Simulation summary

| Crystal | Space group | System | Functional | Remark | Result | expt. |
|---|---|---|---|---|---|---|
| Rb2GdLuO4 | P2/m | - | DFT-HSE06 | - | calculated direct gap E<sub>g</sub>^dir 4.94 eV; calculated E<sub>gap</sub> with SO coupling 4.77 eV | - |
| 2H-barium nickel trioxide | - | temperature: 600, bands: hse06, carriers: electrons, doping: 19 | AMSET without the carriers' screening of phonons (r2SCAN's bands fitted to HSE06's, with spin-orbit coupling) | - | Seebeck coefficient calculated with AMSET at 600 K and an electron concentration of 10¹⁹ cm⁻³ -586 μV K⁻¹; (S²σ)_max (n-type, T = 600 K, AMSET) 4.2 μW/(cm K²); maximum n-type power factor along the best axis at 600 K (AMSET) 8.2 μW/(cm K²); AMSET n-type PF_best/PF_worst at 600 K and the optimal doping for the best axis 3.6; peak n-type ZT at 600 K with an assumed lattice thermal conductivity 0.24 | - |
| As<sub>2</sub>BaCdSr | Cmc2<sub>1</sub>, No. 36 | -3% (001) biaxial strain, out-of-plane dimension fixed | DFT-r2SCAN | - | elastic strain energy 21.34 meV/atom; mean in-plane stress (negative in compression) -3.987 GPa | - |
| ordered CdTe<sub>0.25</sub>Se<sub>0.75</sub> | R3m, No. 160 | tellurium-site vacancy (V<sub>Te</sub>) | DFT-HSE06 | further charges may be stable | transition level ε(2+/0) measured from the VBM 0.40 eV; transition level ε(2+/0) measured down from the CBM 0.52 eV | - |
| PbBiO2Cl | Cmcm | - | GW (G₀W₀@r2SCAN) | - | calculated E<sub>g</sub> 3.49 eV | optical gap = 2.45 eV (at an unstated temperature, by diffuse reflectance, on a powder) |
| HfZr3C | Pm-3m | - | DFT (LDA) | - | lowest optical phonon frequency at Γ (imaginary shown as negative) 136.4 1/cm | - |
| C<sub>10</sub>H<sub>12</sub>Br<sub>4</sub>Cl<sub>2</sub>CuN<sub>2</sub>O | P-1, No. 2 | - | r2SCAN+rVV10 | - | shortest H–Br bond length 2.40 angstrom | - |
| AgCuO<sub>4</sub>Pd | Imma, No. 74 | - | BLYP | doubtful: it includes the strain energy of another functional's geometry | formation enthalpy -0.41 eV atom⁻¹ | - |